First-principles data

## Sc$_{4}$Ir$_{3}$ (R$\bar{3}$m, no. 166)
r2SCAN results
B$_{0}$: 137 GPa

## Ca$_{5}$Al$_{2}$Sb$_{6}$ (Pbam, no. 55), temp. 300 K
r2SCAN+rVV10 results
lattice thermal conductivity κ$_{L}$ in the a direction: 1.5 W/m·K
lattice thermal conductivity along the b axis: 1.5 W/m·K
phonon thermal conductivity parallel to c: 2.8 W/m·K
experiment: thermal conductivity 1.5 W/(m K) (polycrystal, 305 K, less the electrons' part)

## Li$_{4}$CuBr$_{5}$ (R3m, no. 160), -1% [11$\bar{2}$0] uniaxial strain
HSE06 results
calculated minimum vertical band gap: 3.359 eV
strain energy E$_{s}$: -0.132 meV per atom
stress along the uniaxial loading direction (positive for tension): -0.214 GPa

## ScIr$_{2}$Si$_{2}$ (P4/nmm, no. 129)
r2SCAN results
L*: 75
color coordinate a*: 1
yellowness (b*): 3
C*$_{ab}$: 4

## Rb2Y2TiSe6 (C2/m)
HSE06 results
calculated electronic band gap: 1.70 eV

## Sr$_{2}$ZnBi$_{2}$ (Ibam, no. 72)
r2SCAN+rVV10 results
optical reflectivity R at 450 nm: 46 %
optical reflectivity R at 550 nm: 43 %
optical reflectivity R at 633 nm: 44 %
optical reflectivity R at 650 nm: 43 %

## Sc2IrPt (P4/mmm), (102) surface, ending in Sc2IrPt over Sc2IrPt
r2SCAN results
work function φ: 3.90 eV

## Co4Ni3Ga (I4/mmm)
MS1 results
total magnetic moment per atom: 1.05 μB/atom